DFT results

At the HSE12s level, beta-PbO2 (-1.2% (100) biaxial strain) shows a volume of 13.4 Å³ per atom. In experiments on unstrained PbO2 (P42/mnm), the volume is 13.88 Å³/atom (diffraction).

At the r²SCAN+U level, Co1 Fe4 O8 Zn1 (space group #216) shows a magnetisation of 1.31 T. In experiments on Co0.5Zn0.5Fe2O4 (alloy, Fd-3m), the saturation moment per atom is 0.8286 μB (nanostructure, 4 K, VSM to 10 T).

According to r2SCAN, Hf2 N1 (space group #141) has a density of states within about 0.2 eV of the Fermi level of 0.409 states/eV per atom, a Drude plasma energy (mean over directions) of 3.659 eV, a Drude plasma energy (along c) of 4.082 eV, a resistivity times mean free path, ρλ (mean over directions) of 17.08 10⁻¹⁶ Ω m², a resistivity times mean free path, ρλ (in the basal plane) of 17.05 10⁻¹⁶ Ω m² and a resistivity times mean free path, ρλ (along c) of 17.15 10⁻¹⁶ Ω m².

According to r²SCAN+rVV10, K2 Li2 Se4 Th1 (space group #12) has a field gradient Vzz (K) of -0.38 ×10²¹ V/m², a field gradient's asymmetry (K) of 0.52, a quadrupole coupling size (K) of 0.550 MHz, a highest NQR line (K) of 0.287 MHz, a field gradient Vzz (Li) of 0.032 ×10²¹ V/m² and a field gradient's asymmetry (Li) of 0.91.

At the r²SCAN+rVV10 level, C2H5N11O2 (space group #2) shows an energy above hull of 477 meV/atom, a cohesive energy of 4.19 eV/atom and a density of 1.79 g/cm³.

At the HSE06+D3(BJ) level, Te2 Zr1 (space group #166) (-0.5% (0001) biaxial strain) shows a lowest optical phonon at the zone centre (negative if imaginary) of 104.9 cm⁻¹.

At the r²SCAN+rVV10 level, a ZnP2(001) (P43212)/Sb2S3(100) (Pnma) junction shows a work of separation of 0.303 J/m², a shortest distance across of 2.11 Å and an interface dipole of -0.00737 eV.

At the r2SCAN level, CdZnSi2As4 (space group I-4) (remark: signs depend on the cell's orientation) shows an ions' part of the Pockels coefficient (r63) of 0.30 pm/V, an ions' part of the Pockels coefficient (r41) of 0.46 pm/V, an ions' part of the Pockels coefficient (r51) of 0.02 pm/V and an ions' part of the Pockels coefficient (r13) of 0.01 pm/V.

According to r2SCAN, Ba1 Cr1 Mg2 N4 (space group #31) has an electron mass (along a) of 2.8 m_e, an electron mass (along c) of 3.4 m_e and an electron mass (along b) of 6.3 m_e.

At the r2SCAN level, Ge1 S5 Sr2 Y1 (space group #36) shows a formation energy of -1.85 eV per atom.

At the r²SCAN+rVV10 level, Ga3 Li1 P4 Sn1 (space group #156) (temperature: 300) shows a lattice thermal conductivity along c at 300 K by the Boltzmann equation in r2SCAN of 4.97 W/(m K).

According to r2SCAN, Ga2 Hf1 Ir3 (space group #123) has a colour CIELAB (L*) of 76, a colour CIELAB (a*) of -5, a colour CIELAB (b*) of 2 and a colour CIELAB (C*) of 5.

According to r2SCAN, Fe-P-Ta amorphous alloy (13 at.% P and 7 at.% Ta, balance Fe) (remark: a learned potential made the glass) has a density of 8.268 g/cm³, a mean coordination of 12.46, a mean bond length of 2.605 Å and a formation energy of -0.039 eV/atom.

At the r2SCAN level, Ti4GaGe (space group P-6m2) (on the lattice of Ti4GaSn) shows a mean distance to the nearest neighbour of 2.698 Å and a mean distance from the Ge site to its 11 nearest neighbours of 2.871 Å.

According to r2SCAN, the 193Ir Mössbauer parameters of Ir3 Zn7 (space group #12) has a mean isomer shift against Ir metal of -0.99 mm/s.

According to r²SCAN with HSE06 band edges, a vacant B site in orthorhombic BiB3O6 (Wyckoff position 4a (0.0, 0.82, 0.08)) (remark: further charges may be stable) has a transition level above valence band (-1/-3) of 1.60 eV and a transition level below conduction band (-1/-3) of 3.77 eV.

According to r2SCAN, TiTa3Nb4 (space group P4/mmm) has an interband ε2 (0.5 eV) of 65, an interband ε2 (0.75 eV) of 30, an interband ε2 (1 eV) of 18, an interband ε2 (1.25 eV) of 15, an interband ε2 (1.5 eV) of 13 and an interband ε2 (2 eV) of 11.

According to HSE12s, Al6 Cu5 Ni1 (space group #65) has a density of states within about 0.4 eV of the Fermi level of 0.173 states/eV per atom.

At the r²SCAN+U level, As2 Co2 O7 (space group #1) shows a formation energy of -1.42 eV per atom.

According to r2SCAN, Ca2 In2 O5 (space group #62) has an electron density of states mass of 0.38 m_e, an effective density of conduction states at 300 K of 5.8e+18 per cm³, a distance to the next conduction band of 0.65 eV, a hole mass of 1.2 m_e, a hole density of states mass of 2.7 m_e and an effective density of valence states at 300 K of 1.1e+20 per cm³.

According to r2SCAN, Ga1 Mn1 Ru1 Ta1 (space group #216) has an electrons per atom (filled shells, Ta 5d) of 4.0, a band centre from the Fermi level (filled shells, Ta 5d) of -2.93 eV, an electrons per atom (filled shells, Mn 3d) of 5.7, a band centre from the Fermi level (filled shells, Mn 3d) of -2.67 eV, an electrons per atom (filled shells, Ru 4d) of 7.4 and a band centre from the Fermi level (filled shells, Ru 4d) of -2.98 eV.

At the r2SCAN level, As3 Ba2 Mo3 (space group #187) shows a permittivity at 633 nm (ε1) of 15 and a permittivity at 633 nm (ε2) of 13.

According to r²SCAN+rVV10 with HSE06 band edges, Pnma Ca3SiO(100) on C2/c Y2SiO5(20-1) has a valence offset (film less substrate) of 5.90 eV and a conduction offset (film less substrate) of -0.10 eV.

According to r²SCAN with HSE06 band edges, P on Si's site in ZrSi2O6 (space group C2/c) (remark: further charges may be stable) has a zero phonon line (hole capture at charge 0) of 5.03 eV, a relaxation energy (hole capture at charge 0) of 1.11 eV, a mean phonon energy (hole capture at charge 0) of 84 meV, a lower bound on the Huang Rhys factor (hole capture at charge 0) of 13.2, a classical barrier to nonradiative capture (hole capture at charge 0) of 3.49 eV and an emission peak if radiative (hole capture at charge 0) of 3.93 eV.